Calculated properties

At the r2SCAN meta-GGA level, orthorhombic TiPd₅In₄ (Cmmm, orthorhombic) (remark: the magnetic order is undecided) shows a largest site-resolved magnetic moment of 0.34 μ_B, a μ0M of 0.00 T, an absolute spin polarisation at the Fermi level of 0.00 % and an energy gain of the FM state over the most stable alternative spin configuration of -1 meV per magnetic atom. At the r2SCAN+U level, monoclinic Tl₂Ni₃F₈ (C2/m, monoclinic) (remark: the magnetic order is undecided) shows a largest site-resolved magnetic moment of 1.74 μ_B, a μ0M of 0.34 T and an energy gain of the FM state over the most stable alternative spin configuration of 0.0 meV per magnetic atom. According to r2SCAN meta-GGA, Cr2C (Pnnm) has a largest site-resolved magnetic moment of 1.89 μ_B, a μ0M of 0.00 T, an absolute spin polarisation at the Fermi level of 0.00 % and an energy gain of the FM state over the most stable alternative spin configuration of -76 meV per magnetic atom. According to r2SCAN meta-GGA, L21 Co₂FeSi has a largest site-resolved magnetic moment of 3.10 μ_B, a μ0M of 1.588 T and an absolute spin polarisation at the Fermi level of 70 %. As measured, it has an ordered moment of 2.6 μB (L2_1 full Heusler, for Fe, 300 K, XMCD at L2) and a saturation magnetisation of 1.546 T (bulk).